{"compound": "SnHgZn3S3Te2", "space_group": "Cm", "method": "r2SCANh", "volume [Å³/atom]": 26}
{"compound": "ScMg2Au3", "space_group": "P-3m1", "method": "DFT (r2SCAN)", "volume [Å³/atom]": 18}
{"compound": "PdHfS₂", "space_group": "P2₁/m", "method": "DFT (r2SCAN)", "volume [Å³/atom]": 19}
{"compound": "Ca2TiVO6", "space_group": "P21/m", "method": "r2SCAN+U", "volume [Å³/atom]": 11}
{"compound": "AgGa2PSe2", "space_group": "I-4m2", "system": "+1% biaxial strain in the (001) plane", "method": "DFT (PBEsol)", "volume [Å³/atom]": 23}
{"compound": "Y₂Hf₂N₃", "space_group": "C2/m", "method": "DFT (r2SCAN)", "volume [Å³/atom]": 15}
{"compound": "Si2C3", "space_group": "I-4m2", "method": "DFT (PBEsol)", "volume [Å³/atom]": 9}
{"compound": "K₃Sc₂NpS₆", "space_group": "C2/m", "method": "DFT (r2SCAN)", "volume [Å³/atom]": 25}
{"compound": "Rb₂VI₂Cl₄", "space_group": "I4/mmm", "method": "r2SCAN+U+rVV10", "volume [Å³/atom]": 31}
{"compound": "Ca2Ta2O7", "space_group": "C2/m", "experiment": "Ca2Ta2O7 (Fd-3m): volume 12.67 Å³/atom (diffraction)", "method": "mBEEF", "volume [Å³/atom]": 16}
{"compound": "Ca5PaN5", "space_group": "C2/m", "method": "DFT (r2SCAN)", "volume [Å³/atom]": 17}
{"compound": "Mg2TeSe", "space_group": "R3m", "method": "HSEsol", "volume [Å³/atom]": 29}
{"compound": "AlB2-type tantalum diboride", "space_group": "P6/mmm", "experiment": "volume 8.90 Å³/atom (diffraction)", "method": "r2SCAN+rVV10", "volume [Å³/atom]": 9}
{"compound": "SrCoAl₆", "space_group": "P4/mmm", "method": "vdW-DF2", "volume [Å³/atom]": 20}
{"compound": "Ca₇Ag₃N₂", "space_group": "Cmmm", "method": "DFT (r2SCAN)", "volume [Å³/atom]": 24}
{"compound": "Ba₄O₃", "space_group": "R-3m", "method": "DFT (r2SCAN)", "volume [Å³/atom]": 26}